Computed values

* VS2 [R3m]: r2SCAN+rVV10 cell volume per atom 18 Å³/atom
* Zr2Mn3Ni [R-3m]: r²SCAN cell volume per atom 16 Å³/atom
* NbVF6 [I4/mmm], +1% uniaxial strain along [110]: r²SCAN cell volume per atom 16 Å³/atom
* IrPtAg2Al4 [P4mm]: r2SCAN+SOC cell volume per atom 15 Å³/atom
* Ni3Cu3Ga2 [Pmmm], -1.5% biaxial strain in the (010) plane: PET-OMat-S (machine-learned potential) cell volume per atom 12 Å³/atom
* CeZrS4 [P4/mmm], 1:1 superlattice: PET-OMat-S (machine-learned potential) cell volume per atom 22 Å³/atom
* La2Ni3RhGe4 [P-4m2]: r²SCAN cell volume per atom 17 Å³/atom
* Au2CuSn [R3m]: r²SCAN cell volume per atom 19 Å³/atom
* CaU3Ti8O24 [P-1]: r2SCAN+U cell volume per atom 12 Å³/atom
* Ni3AuC [Pm-3m]: r²SCAN cell volume per atom 11 Å³/atom
* Hg2SSe [P3m1]: SCAN+rVV10 cell volume per atom 27 Å³/atom
* La2Y2PSbBi2 [P2/m]: r²SCAN cell volume per atom 32 Å³/atom
* RhCu2Al3 [P-3m1]: r²SCAN cell volume per atom 13 Å³/atom
* MgNiPtZn [I-4m2]: r²SCAN cell volume per atom 14 Å³/atom
* CrVF5 [C2/c]: r2SCAN+U cell volume per atom 13 Å³/atom
* Li2BaCaSb2 [P-3m1]: MACE-MPA-0 (machine-learned potential) cell volume per atom 28 Å³/atom
* CoNi2Zn2P2S2 [Amm2]: r2SCAN+rVV10 cell volume per atom 15 Å³/atom
* Ba2CuZn7 [P-4m2]: r²SCAN cell volume per atom 22 Å³/atom
* Cs3Ce3PaSe8 [R-3m]: r2SCAN+rVV10 cell volume per atom 37 Å³/atom
* LiYPdSi [F-43m]: BEEF-vdW cell volume per atom 17 Å³/atom
* magnesium selenide [R3m], [1-100] axis strained uniaxially by +2%: PBEsol+D3(BJ) cell volume per atom 26 Å³/atom
* Y4Mg5Zr [P4/mmm]: r²SCAN cell volume per atom 27 Å³/atom
* C12H4Cl4S4 [P21/c], at 1 GPa: HSE06+D3(BJ) cell volume per atom 14 Å³/atom; vs observed: C12H4Cl4S4 (P21/c) at ambient pressure: volume 14.94 Å³/atom (123 K, diffraction)
* Ag3Ge5P6 [I-43m]: r²SCAN cell volume per atom 20 Å³/atom; vs observed: volume 19.64 Å³/atom (diffraction)
* gadolinium niobate [C2/c]: r²SCAN cell volume per atom 13 Å³/atom
* Zr5Rh2In4 [Pbam]: r²SCAN cell volume per atom 21 Å³/atom; vs observed: volume 20.23 Å³/atom (diffraction)
* Ba2SrI6 [P-62m], +1.6% uniaxial strain along [11-20]: HSE cell volume per atom 41 Å³/atom
* K4Cu3MgF12 [Cmmm]: r2SCAN+U cell volume per atom 13 Å³/atom
* Li3FeO4 [Pmn21]: r2SCAN+U cell volume per atom 10 Å³/atom
* Ca3Zn2Ga [P4/mmm], +1% biaxial strain in the (100) plane: GGA-PBEsol cell volume per atom 24 Å³/atom
* LiF2 [P-1]: GGA-PBEsol cell volume per atom 11 Å³/atom
* La2SbTe [C2/m]: N12 cell volume per atom 33 Å³/atom